First-principles data

| formula | space group | system | theory | average volume per atom [Å³ per atom] | experiment |
|---|---|---|---|---|---|
| perovskite-type YRh3B | Pm-3m | - | r2SCAN | 14.6 | volume 14.44 Å³/atom (diffraction) |
| Sr4Rh2HfO9 | P321 | - | r2SCAN | 13.8 | - |
| Pr₈CoV₃O₃₂As₄ | I4̄, #82 | - | r2SCAN | 13.0 | - |
| AgLi₅O₄ | C2/m, #12 | - | SevenNet-l3i5 (machine-learned potential) | 10.7 | - |
| HfInAlMgO₆ | R3, #146 | - | r2SCAN | 11.0 | - |
| MoPbO₄ | I4₁/a, #88 | under an applied pressure of 16 GPa | r2SCAN | 12.8 | MoPbO4 (I41/a) at ambient pressure: volume 14.90 Å³/atom (diffraction) |
| NbB₂ | R3̄m, #166 | - | PBEsol | 9.7 | - |
| ZnBeTe₂ | Cm, #8 | - | PBEsol | 24.9 | - |
| Cs₃SrAs₂O₈ | C2/m, #12 | - | r2SCAN | 19.7 | - |
| Ga₉Ag₂Y₃ | Immm, #71 | - | r2SCAN | 18.9 | - |
| Al₃AuLa | I4mm, #107 | - | PBEsol | 20.4 | - |
| C₁₈H₁₆Br₂N₄ | P2₁/c, #14 | - | r²SCAN+rVV10 | 10.3 | - |
| TiCoYI₇ | P1̄, #2 | - | r²SCAN+U+rVV10 | 36.3 | - |
| NaO | C2/m | - | AM05 | 14.1 | NaO (P-62m): volume 12.48 Å³/atom (diffraction) |
| Bi₂SnAu₃ | Fmmm, #69 | - | r2SCAN | 24.8 | - |
| Ni₉Mn₂Hf | P4/mmm, #123 | -1.5% uniaxial deformation along [100] | PBEsol | 11.3 | - |
| AlZnPdTi | F4̄3m, #216 | - | OFR2 | 14.6 | - |
| Fe₅P₆O₂₂ | P2₁, #4 | - | r²SCAN+U | 12.9 | - |
| Ge₃SSe₂ | C2/m, #12 | - | r2SCAN | 21.3 | - |
| HgCuSCl | Pmma, #51 | - | r²SCAN+rVV10 | 22.1 | HgCuSCl (Pbam): volume 22.36 Å³/atom (diffraction) |
| PbBaSe₂ | P6₃/mmc, #194 | - | SCAN | 32.6 | - |
| ordered Ta₀.₅Nb₀.₅Zn₂Tl | P4/mmm, #123 | 2/2 SL | r2SCAN | 17.1 | - |
| Ti₄CeCa₃O₁₂ | Pm, #6 | - | r²SCAN+U | 11.4 | - |
| VNpHgI₆ | P312, #149 | - | r²SCAN+U+rVV10 | 44.3 | - |
| HgGeS | P3m1, #156 | +2.4% equibiaxial strain in (0001) | r²SCAN+rVV10 | 25.5 | - |
| anhydrous copper nitroprusside (CuFeC₅N₆O) | - | -0.8% equibiaxial strain in (110) | HSE06 | 19.6 | - |
| V₈Sr₇O₂₄ | Pm3̄m, #221 | - | r2SCAN | 11.4 | - |
| RuMoNb₆ | I4/mmm, #139 | - | r2SCAN | 17.0 | - |
| ordered CuGa₀.₅Al₀.₅TeSe | C2, #5 | - | HSE06 | 24.8 | - |
| Pb2CdSn3S6 | C2/m | - | HSE06 | 25.4 | - |
| C15 Rh₂Sm | - | - | r²SCAN+rVV10 | 17.7 | volume 17.61 Å³/atom (diffraction) |
| hexagonal-diamond Ge | - | +2.4% equibiaxial strain in (0001) | Tersoff (force field) | 23.5 | unstrained Ge (Fd-3m): volume 22.64 Å³/atom (298 K, diffraction) |